Laboratory data

AsI3 (R-3, hexagonal axes, 24 atoms per cell, diffraction) was studied experimentally, and its unit cell volume equals 964.5 Å³. Zr (ω, P6/mmm, 3 atoms per cell) was studied experimentally, and its unit cell volume equals 68.96 Å³. Cd(CN)2 (P-43m, 10 atoms per cell) was studied experimentally, and its unit cell volume equals 250.2 Å³. CoSnF6 (R-3, hexagonal axes, 24 atoms per cell) was studied experimentally, and its unit cell volume equals 327.7 Å³. As measured, Sc3PbB (Pm-3m, Z = 1, diffraction) is found to have a unit cell volume of 98.74 Å³. Co (αCo (fcc), Fm-3m, 4 atoms per cell) was studied experimentally, and its unit cell volume equals 44.52 Å³. BeCu (CsCl type, Pm-3m, Z = 1) was studied experimentally, and its unit cell volume equals 19.64 Å³. As measured, Mo (bcc, Im-3m, 2 atoms per cell, powder, 298 K, filings annealed 1000 C for 3 h) is found to have a unit cell volume of 31.16 Å³. GdB6 (D2_1 (CaB6 type), Pm-3m, 7 atoms per cell) was studied experimentally, and its unit cell volume equals 69.93 Å³. As measured, RbEr2Cu3Se5 (Cmcm, Z = 4, diffraction) is found to have a unit cell volume of 1006 Å³. HfRhGa (Fe2P type, P-62m, 9 atoms per cell) was studied experimentally, and its unit cell volume equals 149.5 Å³. In2Zn4O7 ((1,4)-type, P63/mmc, 26 atoms per cell) was studied experimentally, and its unit cell volume equals 323.6 Å³. As measured, Co2MnAl (Heusler, Fm-3m, 16 atoms per cell) is found to have a unit cell volume of 190 Å³. As measured, MgNb2O6 (Pbcn, Z = 4, diffraction) is found to have a unit cell volume of 407 Å³.